Simulation summary

formula & symmetry & case & method & cell volume per atom [Å³/atom] & expt. \\
\hline
CuAu$_3$Al & C2/m & - & r2SCAN & 16.1 & - \\
CdZn$_2$Bi$_2$ & P$\bar{3}$m1 & - & WC & 25.2 & - \\
BaPd$_2$In & Pmmn & - & r2SCAN & 25.9 & - \\
hydrogen bromide phase III & - & at 1.5 gigapascals & r2SCAN+D3(BJ) & 19.1 & HBr (Cmc21) at ambient pressure: volume 23.36 Å³/atom (diffraction) \\
Ti$_3$V$_2$Co$_3$ & Immm & - & PBEsol & 12.7 & - \\
zinc-blende cadmium selenide & F$\bar{4}$3m & - & r2SCAN & 28.9 & CdSe (P63mc): volume 28.05 Å³/atom (diffraction) \\
Cs4RbKBi2 & P-62m & - & PBEsol & 52.3 & - \\
Ag(AsF$_6$)F & Pnma & - & r2SCAN & 14.6 & volume 14.52 Å³/atom (diffraction) \\
Sr$_3$Ru$_3$O$_{13}$ & P$\bar{1}$ & - & r2SCAN & 14.0 & - \\
NaScCdH6 & P-6 & - & SevenNet-l3i5 (machine-learned potential) & 10.7 & - \\
SiN (silicon mononitride) & Pnnm & - & HSE06 & 12.4 & - \\
GeSbS & Pnna & - & HSE06+D3 & 26.9 & - \\